Simulation summary

| Formula | Space group | Functional | Remark | Result | observed |
|---|---|---|---|---|---|
| hexagonal CTe2 (carbon ditelluride) | P63/mmc | r2SCAN+rVV10 | - | crystal density 7.119 g cm⁻³; mean nearest-neighbour distance 2.510 angstrom; unit-cell edge length a 3.291 angstrom; cell length c 13.29 angstrom; shortest Te–X distance (X any atom) 2.510 angstrom | - |
| Ti6Ga2N | I4/mmm | r²SCAN | - | crystal density 5.49 g cm⁻³ | - |
| hexagonal Al3CuEr3Ge2 | P-62m | GGA-PBEsol | - | crystal density 7.84 g cm⁻³; energy relative to competing phases -42 meV per atom; N(E_F) 0.40 per eV per atom | - |
| Nb2CSb MAX phase | P63/mmc | r²SCAN | - | crystal density 8.309 g cm⁻³; mean nearest-neighbour distance 2.400 angstrom; unit-cell edge length a 3.385 angstrom; cell length c 12.87 angstrom; average of the 3 shortest interatomic distances from the Nb site 2.236 angstrom | a = 3.329, c = 13.21 Å (powder, X-ray diffraction) |
| hexagonal WMnN2 | P63/mmc | r²SCAN | - | crystal density 10.98 g cm⁻³; cohesive energy 5.82 eV atom⁻¹ | - |
| monoclinic VNb2O5 | Cc | r2SCAN+U | - | crystal density 5.79 g cm⁻³; energy relative to competing phases 55 meV per atom | - |
| tetragonal Cu5Ca2N3 | P4/mmm | r²SCAN | - | crystal density 4.89 g cm⁻³; energy relative to competing phases 144 meV per atom; cohesive energy 4.05 eV atom⁻¹; N(E_F) 0.06 per eV per atom | - |
| rhombohedral MoFe2O6 | R3m | r²SCAN | - | crystal density 4.14 g cm⁻³; energy relative to competing phases 99 meV per atom; cohesive energy 5.32 eV atom⁻¹ | - |
| orthorhombic Pd2ScBa | Pmmn | r2SCAN+rVV10 | - | crystal density 6.30 g cm⁻³; energy relative to competing phases 122 meV per atom; cohesive energy 4.44 eV atom⁻¹; N(E_F) 0.56 per eV per atom | - |
| amorphous Mg0.4Ti0.21Zr0.18B0.21 alloy | - | r²SCAN | a learned potential made the glass; the alloy has partly unmixed | volumetric mass density 3.55 g cm⁻³ | - |
| tetragonal SnCoAg2S4 | I-4 | r2SCAN+rVV10 | - | crystal density 4.88 g cm⁻³; energy relative to competing phases 36 meV per atom; cohesive energy 3.76 eV atom⁻¹ | - |
| tetragonal CdBeGe2As4 | I-4 | r²SCAN | - | crystal density 5.24 g cm⁻³; energy relative to competing phases 39 meV per atom; cohesive energy 3.17 eV atom⁻¹ | - |